Calculations on Re₂AlSi [P4mm, No. 99] with DFT (r2SCAN) yield a density of 12.99 g/cm³, a cohesive energy of 6.12 eV/atom and a states at Fermi level of 0.339 per eV per atom. With hybrid DFT (HSE06), we obtain for GaSbO₄ [I4₁md, No. 109] a theoretical least direct gap of 2.94 eV and a density of 6.60 g/cm³. Measurements on GaSbO4 (tetragonal, P42/mnm) find a density of 6.57 g/cm³ (powder, from lattice parameters, X-ray density). Calculations on α-La₃Al₁₁ with DFT-PBE yield a density of 4.00 g/cm³, an energy above competing phases of -8 meV/atom, a cohesive energy of 4.00 eV/atom and a states at Fermi level of 0.29 per eV per atom. Calculations on Mn₂NiCu [Fm-3m, No. 225] with DFT (r2SCAN) yield a density of 7.54 g/cm³, a cohesive energy of 3.88 eV/atom and a states at Fermi level of 0.504 per eV per atom. Calculations on Re₂Pt [P6₃/mmc, No. 194] with DFT-PBEsol yield a resistivity at 300 K of 11.7 μΩ cm. Calculations on CsAgMgTe₂ [P2₁/c, No. 14] with r2SCAN+rVV10 yield a net magnetic moment of 0.00 μB per atom. Calculations on ilmenite-type MgGeO3 [R-3] with BLYP+D3(BJ) yield a volume of 10.1 Å³ per atom. Measurements on it find a volume of 9.67 Å³/atom (diffraction). Calculations on Cu₃AlS₄ [P3m1, No. 156] with r2SCAN+rVV10 yield a theoretical band gap of 0.00 eV.